Computed values

Task: estimate the DFT-r2SCAN result for Eu2Ta2O7 (Cmcm).
Answer: energy above the convex hull 0.0 meV atom⁻¹, E_coh 6.95 eV/atom, electronic density of states at the Fermi level N(EF) 0.44 per eV per atom, unenhanced Sommerfeld coefficient γ 11.4 mJ/(mol K²), density ρ 8.50 g/cc and ΔHf (incl. SOC) -3.302 eV/atom

Task: estimate the DFT-r2SCAN result for Cu3SF2 (Imm2).
Answer: energy above the convex hull 101 meV atom⁻¹, E_coh 3.66 eV/atom, electronic density of states at the Fermi level N(EF) 0.32 per eV per atom, unenhanced Sommerfeld coefficient γ 4.56 mJ/(mol K²) and density ρ 5.76 g/cc

Q: What does r²SCAN+rVV10 give for La6Sb3As2Te (C2/m)?
A: The energy above the convex hull is 20 meV atom⁻¹, the E_coh is 5.23 eV/atom, the electronic density of states at the Fermi level N(EF) is 0.22 per eV per atom, the unenhanced Sommerfeld coefficient γ is 6.2 mJ/(mol K²), the density ρ is 6.24 g/cc and the ΔHf (incl. SOC) is -1.696 eV/atom.

Q: What does r²SCAN+rVV10 give for Eu(OH)2Br (P21/m)?
A: The energy above the convex hull is 0.0 meV atom⁻¹, the E_coh is 4.33 eV/atom, the electronic density of states at the Fermi level N(EF) is 0.28 per eV per atom, the unenhanced Sommerfeld coefficient γ is 4.02 mJ/(mol K²) and the density ρ is 5.72 g/cc.

Task: estimate the DFT-r2SCAN result for Sc4GeAsTe2 (P2/m).
Answer: energy above the convex hull 14 meV atom⁻¹, E_coh 4.79 eV/atom, electronic density of states at the Fermi level N(EF) 0.33 per eV per atom, unenhanced Sommerfeld coefficient γ 6.16 mJ/(mol K²), density ρ 5.23 g/cc and ΔHf (incl. SOC) -1.357 eV/atom

As measured, Zr5Pb3 (P63/mcm) has a formation enthalpy of -404.8 kJ/mol (high-temperature direct synthesis calorimetry).
Task: estimate the DFT-r2SCAN result for Zr5Pb3 (P63/mcm).
Answer: energy above the convex hull 0.0 meV atom⁻¹, E_coh 4.99 eV/atom, electronic density of states at the Fermi level N(EF) 0.55 per eV per atom, unenhanced Sommerfeld coefficient γ 10.40 mJ/(mol K²), density ρ 9.47 g/cc and ΔHf (incl. SOC) -0.390 eV/atom

Task: estimate the DFT-r2SCAN result for Zr2AuGe2 (P4/mbm).
Answer: energy above the convex hull 74 meV atom⁻¹, E_coh 5.18 eV/atom, electronic density of states at the Fermi level N(EF) 0.33 per eV per atom, unenhanced Sommerfeld coefficient γ 3.85 mJ/(mol K²), density ρ 9.47 g/cc and ΔHf (incl. SOC) -0.673 eV/atom

Task: estimate the r²SCAN+rVV10 result for HfBi2 (I4/mcm).
Answer: energy above the convex hull 0.0 meV atom⁻¹, E_coh 4.14 eV/atom, electronic density of states at the Fermi level N(EF) 0.25 per eV per atom, unenhanced Sommerfeld coefficient γ 1.80 mJ/(mol K²), density ρ 12.76 g/cc and ΔHf (incl. SOC) -0.175 eV/atom

Task: estimate the DFT-r2SCAN result for HfRh6Ge4 (P-6m2).
Answer: energy above the convex hull 60 meV atom⁻¹, E_coh 5.60 eV/atom, electronic density of states at the Fermi level N(EF) 0.37 per eV per atom, unenhanced Sommerfeld coefficient γ 9.6 mJ/(mol K²), density ρ 10.94 g/cc and ΔHf (incl. SOC) -0.636 eV/atom

Q: What does DFT-r2SCAN give for Rh2AsO6 (Pnnm)?
A: The energy above the convex hull is 13 meV atom⁻¹, the E_coh is 4.47 eV/atom, the electronic density of states at the Fermi level N(EF) is 0.41 per eV per atom, the unenhanced Sommerfeld coefficient γ is 8.73 mJ/(mol K²) and the density ρ is 6.66 g/cc.

Task: estimate the r²SCAN+rVV10 result for Ba2Cu2Al (R-3m).
Answer: energy above the convex hull 2 meV atom⁻¹, E_coh 3.46 eV/atom, electronic density of states at the Fermi level N(EF) 0.53 per eV per atom, unenhanced Sommerfeld coefficient γ 6.25 mJ/(mol K²) and density ρ 4.67 g/cc

Q: What does DFT-r2SCAN give for La3Ir2Cu2Si4 (Immm)?
A: The energy above the convex hull is 0.0 meV atom⁻¹, the E_coh is 5.66 eV/atom, the electronic density of states at the Fermi level N(EF) is 0.55 per eV per atom, the unenhanced Sommerfeld coefficient γ is 14.3 mJ/(mol K²), the density ρ is 8.09 g/cc and the ΔHf (incl. SOC) is -0.877 eV/atom.

Task: estimate the DFT-r2SCAN result for Ti2Ta4C3Sb3 (C2/c).
Answer: energy above the convex hull 99 meV atom⁻¹, E_coh 6.51 eV/atom, electronic density of states at the Fermi level N(EF) 0.26 per eV per atom, unenhanced Sommerfeld coefficient γ 7.4 mJ/(mol K²), density ρ 10.88 g/cc and ΔHf (incl. SOC) -0.534 eV/atom

Task: estimate the DFT-r2SCAN result for α-MgPd3 (I4/mmm).
Answer: energy above the convex hull 0.0 meV atom⁻¹, E_coh 3.97 eV/atom, electronic density of states at the Fermi level N(EF) 0.94 per eV per atom, unenhanced Sommerfeld coefficient γ 8.88 mJ/(mol K²) and density ρ 9.39 g/cc

Task: estimate the DFT-r2SCAN result for BaSr3Nb4O12 (P4/mmm).
Answer: energy above the convex hull 3 meV atom⁻¹, E_coh 6.46 eV/atom, electronic density of states at the Fermi level N(EF) 0.25 per eV per atom, unenhanced Sommerfeld coefficient γ 11.6 mJ/(mol K²) and density ρ 6.01 g/cc

Measurements on AuZn (Pm-3m) find a formation enthalpy of -0.239 eV/atom (298 K).
Q: What does DFT-r2SCAN give for AuZn (P213)?
A: The energy above the convex hull is 0.0 meV atom⁻¹, the E_coh is 2.68 eV/atom, the electronic density of states at the Fermi level N(EF) is 0.27 per eV per atom, the unenhanced Sommerfeld coefficient γ is 1.26 mJ/(mol K²), the density ρ is 13.72 g/cc and the ΔHf (incl. SOC) is -0.243 eV/atom.